- Au<sub>2</sub>AgPtSr<sub>8</sub> (P2/m): r²SCAN enthalpy of formation -0.51 eV/atom
- SnCa<sub>2</sub>S<sub>4</sub> (P2/m): r2SCAN+rVV10 enthalpy of formation -1.42 eV/atom
- Cd<sub>2</sub>PbSe<sub>3</sub> (Imm2): PET-OMAD-S (machine-learned potential) enthalpy of formation -0.46 eV/atom
- Ba<sub>4</sub>Y<sub>2</sub>Cu<sub>7</sub>O<sub>15</sub> (Y-247) (Cmmm): r²SCAN enthalpy of formation -1.97 eV/atom
- Mn<sub>3</sub>La<sub>2</sub>Sb<sub>3</sub>O<sub>14</sub> (C2/m): r2SCAN+U enthalpy of formation -2.31 eV/atom
- HgMg<sub>5</sub>O<sub>6</sub> (Amm2): GGA-PBEsol enthalpy of formation -2.27 eV/atom
- hafnium indium carbide MAX phase: LAK (remark: doubtful: it includes the strain energy of another functional's geometry) enthalpy of formation -0.78 eV/atom
- black dioptase (copper metasilicate) (R-3): r2SCAN+U enthalpy of formation -2.16 eV/atom
- cubic Laves phase Pt<sub>2</sub>Gd: LAK enthalpy of formation -1.07 eV/atom; vs lab value: formation enthalpy = -299.9 kJ/mol (powder, direct synthesis calorimetry)
- MnAgS<sub>2</sub> (P-1): r²SCAN enthalpy of formation -0.62 eV/atom
- CuY<sub>5</sub>S<sub>4</sub> (I4/m): HSE enthalpy of formation -1.80 eV/atom
- CoTeO<sub>4</sub> (P2<sub>1</sub>/c): r²SCAN enthalpy of formation -1.16 eV/atom
- NaLiMn(CO3)(PO4) (P21): r2SCAN+U enthalpy of formation -2.20 eV/atom
- La<sub>4</sub>Si<sub>2</sub>O<sub>7</sub>Te<sub>3</sub> (I4<sub>1</sub>/amd): r2SCANh enthalpy of formation -3.00 eV/atom
- Au<sub>2</sub>GdLaGe<sub>2</sub> (P3m1): r²SCAN enthalpy of formation -0.93 eV/atom
- Al<sub>6</sub>CuAgNi<sub>2</sub> (P3m1): rMS-RPBEl (remark: doubtful: it includes the strain energy of another functional's geometry) enthalpy of formation -0.37 eV/atom
- La2FePtN (P4/mmm): r²SCAN enthalpy of formation -0.99 eV/atom
- A15 trichromium silicide: r²SCAN enthalpy of formation -0.16 eV/atom; vs lab value: formation enthalpy = -138 kJ/mol (298 K)
- Sc<sub>5</sub>AsSe<sub>4</sub> (Immm): r2SCAN+rVV10 enthalpy of formation -1.82 eV/atom
- Ga<sub>2</sub>AuAgZrMg<sub>2</sub> (P2/m): r²SCAN enthalpy of formation -0.38 eV/atom
- MoMgSr<sub>2</sub>N<sub>4</sub> (Pmmn): r²SCAN enthalpy of formation -1.04 eV/atom
- SnAg<sub>3</sub>Br<sub>2</sub>F<sub>6</sub> (C2/m): r²SCAN enthalpy of formation -1.63 eV/atom
- Zn<sub>2</sub>PdLaSi (Imm2): r²SCAN enthalpy of formation -0.65 eV/atom
- Pb<sub>4</sub>GeS<sub>4</sub>Se (R3m): GGA-PBEsol enthalpy of formation -0.48 eV/atom
- TlHBr<sub>2</sub> (I4/mcm): HSE enthalpy of formation -0.65 eV/atom
- Ag<sub>5</sub>PdLa<sub>6</sub> (Cmmm): r²SCAN enthalpy of formation -0.34 eV/atom
- Au<sub>2</sub>Y<sub>3</sub> (Cmmm): LDA (remark: doubtful: it includes the strain energy of another functional's geometry) enthalpy of formation -0.64 eV/atom
- Zr2CN (C2/c): r²SCAN enthalpy of formation -1.53 eV/atom
- Cs3Ag3P2 (R-3m): BLYP (remark: doubtful: it relaxed to a cell whose proportions differ from the given one's by over 8%) enthalpy of formation -0.42 eV/atom
- C<sub>12</sub>H<sub>18</sub>Mn<sub>3</sub>N<sub>4</sub>O<sub>18</sub> (P-1): r2SCAN+U+rVV10 enthalpy of formation -0.95 eV/atom
- InGeF<sub>5</sub> (C2/m): r2SCAN+rVV10 enthalpy of formation -2.42 eV/atom
- Ruddlesden-Popper FeSr<sub>2</sub>O<sub>4</sub>: r²SCAN enthalpy of formation -2.53 eV/atom